r2SCAN+rVV10 run on Sr₅YTe₆ (C2/m) finished: shear modulus G = 25.5 GPa, Young's modulus of elasticity = 63.4 GPa, Poisson's coefficient ν = 0.24, ρ_calc = 5.09 g/cm3, inverse volume compressibility = 41.0 GPa, universal anisotropy = 1.3
r2SCAN with HSE06 band edges run on Li3AlF6 (Pna21), interstitial Al, in the growth that favours it most (remark: further charges may be stable) finished: charge-state +2 formation energy (E_F at the VB maximum) = -8.91 eV, charge-state +1 formation energy (E_F at the VB maximum) = -1.82 eV, charge-state 0 formation energy (E_F at the VB maximum) = 6.58 eV
HSE run on CsCrTe₂ (R3m), -1% biaxial strain in the (0001) plane finished: calculated E_gap = 1.00 eV
r²SCAN run on In₆Bi (R3̄) finished: In 5s orbital occupancy per atom = 1.3, barycentre of the filled part of the In 5s band referenced to the Fermi energy = -4.62 eV, In 5p orbital occupancy per atom = 1.7, barycentre of the filled part of the In 5p band referenced to the Fermi energy = -3.46 eV, Bi 6s orbital occupancy per atom = 1.8, barycentre of the filled part of the Bi 6s band referenced to the Fermi energy = -10.69 eV
r2SCAN+U run on GaAlCrF6 (C2) finished: shear modulus G = 12.3 GPa, Young's modulus of elasticity = 32.7 GPa, Poisson's coefficient ν = 0.33, ρ_calc = 3.24 g/cm3, inverse volume compressibility = 26.5 GPa, universal anisotropy = 1.3
r²SCAN run on Y₃Pd₂Al₇ (R3̄m) finished: bulk elastic modulus = 100 GPa
r²SCAN run on Mn₂CrAl (P4/mmm) finished: ΔE_f = -0.13 eV per atom
r2SCAN+U+rVV10 run on CsCuCoBr₅ (P1̄) finished: E above hull = 46 meV atom⁻¹, ρ_calc = 4.63 g/cm3
GGA-PBEsol run on tongbaite (Cr₃C₂) finished: G_iso = 186 GPa, isotropic Young's modulus = 474 GPa, polycrystalline Poisson's ratio ν = 0.274, second-order elastic constant C11 = 533 GPa, second-order elastic constant C12 = 242 GPa, second-order elastic constant C13 = 250 GPa [experimental value: shear modulus 182 GPa (polycrystal, ultrasonic interferometry), Young's modulus 400 GPa (orthorhombic, approximate value), Poisson's ratio 0.28]
r2SCAN+SOC run on Cu₂ZnSnS₄ (P4̄2c), positive charge carriers (holes) (remark: The undoped crystal's own electrons and holes change the coefficient by 10 μV/K or more up to 10¹⁸ per cm³ at 600 K and up to 10¹⁹ at 900 K, and the second set's often at heavier doping and lower temperature too. Those values, of which some even have their sign reversed, hang on the gap, and on giving electrons and holes the same relaxation time. r2SCAN usually makes a gap too narrow. HSE06 gives these bands a gap of 1.28 eV) finished: maximum S²σ/τ at room temperature = 16 ×10¹⁰ W/(m K² s), maximum S²σ/τ at 600 K = 38 ×10¹⁰ W/(m K² s), maximum S²σ/τ at 900 K = 54 ×10¹⁰ W/(m K² s)
PET-OMAD-S (machine-learned potential) run on In₄PbGe₃Te₄ (Pm) (remark: doubtful: it includes the strain energy of another functional's geometry) finished: formation energy referenced to the R3̄m phases of InGeTe and InPbTe = -0.697 meV atom⁻¹
r2SCAN with HSE06 band edges run on SrAs₂O₆ (P3̄1m), Mo substitutional on As finished: (+1/0) CTL above the VBM = 3.00 eV, (+1/0) CTL below the CBM = 2.59 eV